Simulation summary

formula; space group; system; lab value; theory; κ_l,avg (300 K) [W/mK]; κ_L perpendicular to c at 300 K [W/mK]; lattice thermal conductivity parallel to c (300 K) [W/mK]; average lattice thermal conductivity of the isotopically pure crystal at 300 K [W/mK]
BaCaTe2; P63/mmc, no. 194; -; -; PET-MAD-S 1.6+D3(BJ) (machine-learned potential); 3.294; 2.969; 3.944; 3.358
carborundum; P42/mnm, no. 136; -; SiC (6H, P63mc): thermal conductivity 4.9 W/(cm K) (300 K), thermal conductivity 4.9 W/(cm K) (single crystal, in the basal plane, 300 K, n-type, N impurity 1e17 per cm3, longitudinal heat flow), thermal conductivity 273 W/(m K) (single crystal, along c, 300 K, semi-insulating); PET-MAD-S 1.6 (machine-learned potential); 374.9; 320.8; 483.2; 406.2
wurtzite zinc monoxide; P63mc, no. 186; -; thermal conductivity 60 W/(m K) (wurtzite, 300 K), thermal conductivity 60 W/(m K) (wurtzite, in the basal plane), thermal conductivity 54 W/(m K) (single crystal, along c, 300 K); PET-OMAD-S (machine-learned potential); 43.39; 39.60; 50.95; 48.02
germanium carbide; R-3m, no. 166; -1.5% biaxial strain in the (0001) plane; -; PET-OMat-S (machine-learned potential); 160.7; 179.7; 122.5; 260.7
wurtzite gallium mononitride; -; -; thermal conductivity 210 W/(m K) (300 K), thermal conductivity 2 W/(cm K) (single crystal, 1e+18 carriers per cm³, in the basal plane, 298 K, n-type, laser flash), thermal conductivity 200 W/(m K) (along c); r²SCAN; 232.8; 235.2; 228.1; 318.4